First-principles data

When CaSiF6 [P-1, triclinic] is calculated with a hybrid's calculation of manganese's light (HSE06 ΔSCF on r2SCAN+U's structure, scaled to measurement), the Mn²⁺ photoluminescence (PL) energy is 2.27 eV.
When TaFeIr$_2$ intermetallic [I-4m2] is calculated with MACE-MPA-0 (machine-learned potential) (remark: not the ground state), the formation energy from the elements is -0.38 eV/atom.
We ran r2SCAN+rVV10 on C$_{12}$H$_{15}$N$_3$S$_2$ [Cc] and found that its n(S 3p) per atom summed over filled states is 3.8 and its DOS-weighted average of E − E$_{VBM}$ over occupied S 3p states is -3.83 eV.
When Au$_4$Ag$_5$ intermetallic [I4/mmm] is calculated with r2SCAN, the cell volume per atom is 17.4 A^3/atom.
We ran r2SCAN+U on Cs$_2$Np$_2$(PO$_4$)F$_7$ [P2$_1$/c] and found that its energy above the convex hull is 0.0 meV per atom and its crystal density is 6.10 g/cm3.
When SbP$_4$O$_{12}$ [C2/c] is calculated with r2SCAN, the P–O nearest-neighbor distance is 1.48 Å and the Sb–O nearest-neighbor distance is 2.15 Å.
When LaPdCu2 [Cmcm] is calculated with r2SCAN, the calculated electronic band gap is 0.00 eV.
When CoNi2Zn3 [Cmmm] is calculated with r2SCAN, the saturation magnetisation μ_0M_s is 0.24 T and the electron spin polarisation at ε$_F$ is -12 %.
We ran r2SCAN with hybrid band edges on a-SiO$_2$ deposited on InSb (remark: a learned potential made the glass; this method failed its lab check) and found that its conduction-band offset (insulator minus the semiconductor) is 4.826 eV and its valence-band offset (semiconductor minus the insulator) is 4.987 eV.
When a (110) slab of manganese silicide (Mn$_3$Si) [P4$_2$/n] (slab: large) is calculated with learned potential, on a structure that it relaxed and DFT didn't, the MLIP adsorption energy of O (MLIP-relaxed structure, no DFT relaxation) is -0.78 eV.
We ran PBEsol on MgGe$_2$Zn$_4$O$_7$ [R3m] and found that its cell volume per atom is 12.8 A^3/atom.
We ran r2SCAN+rVV10 on a (011) slab of potassium silver tantalum sulfide (K$_2$AgTaS$_4$) [Fddd] (K termination above S) and found that its isotropic part of the surface stress tensor (positive for tension) is 0.1 N/m.
When molybdenum silicide (MoSi$_2$) [P4/mmm] is calculated with HSE06 (remark: doubtful: it includes the strain energy of another functional's geometry), the formation energy from the elements is 0.24 eV/atom. When MoSi2 (I4/mmm) is measured, the formation enthalpy is -130 kJ/mol.
When UPtGa intermetallic [P-62m] is calculated with GAM (remark: doubtful), the cell volume per atom is 20.6 A^3/atom.
When ruthenium oxide (RuO$_4$) [C2/c] (at p = 3 GPa) is calculated with GW (G₀W₀@r2SCAN), the calculated direct band gap is 4.418 eV.
We ran r2SCAN+rVV10 with HSE06 band edges on F-43m YNiBi(100) on Pm-3m BaSnO3(100) and found that its valence-band offset (film minus the substrate) is 3.62 eV and its conduction-band offset (film minus the substrate) is 1.25 eV.
We ran PBEsol on WSiGe [P3$_2$12] and found that its bulk modulus is 211 GPa.
We ran MEAM (force field) on Co$_2$NiAl intermetallic [Fm-3m] (under uniaxial strain of -1.6% in the [111] direction) and found that its strain-induced change in total energy is 3.587 meV per atom and its axial stress under uniaxial loading (tensile positive) is -6.607 GPa.
When a film of half-Heusler NdPdBi(110) on trigonal SiO$_2$(01-11) is calculated with r2SCAN+rVV10 with HSE06 band edges (remark: 4f levels left out), the valence-band offset (film minus the substrate) is 4.83 eV and the conduction-band offset (film minus the substrate) is -2.82 eV.
We ran r2SCAN+rVV10 on Rb$_2$BeSiTe$_2$Se$_2$ [C2/c] and found that its rigidity modulus is 11 GPa and its Young's modulus is 29 GPa.
When hafnium gallium nitride (Hf$_2$GaN) [P6$_3$/mmc] is calculated with PBEsol + spin-orbit coupling, the median phonon energy weighted by contribution to the resistivity at 77 K is 12 meV.
When Ag$_2$ZnSiTe$_4$ [I-42m] is calculated with HSE06, the calculated lowest direct bandgap is 0.96 eV, the calculated E$_g$ (with SOC) is 0.72 eV and the calculated minimum direct band gap with spin-orbit coupling is 0.72 eV.
When titanium copper hydride (Ti$_2$CuH$_2$) [I4/mmm] is calculated with r2SCAN, the plasma energy ħω_p is 2.99 eV, the v$_F$,rms is 2.64 ×10⁵ m/s, the interconnect figure of merit ρλ is 16.0 ×10⁻¹⁶ Ω m², the minimum plasma frequency is 2.21 eV, the ħω_p (max) is 3.31 eV and the best-axis ρλ is 13.1 ×10⁻¹⁶ Ω m².
When C3H7CdNO6 [Pna21] is calculated with r2SCAN + spin-orbit coupling, the r2SCAN band gap with spin-orbit coupling is 5.29 eV.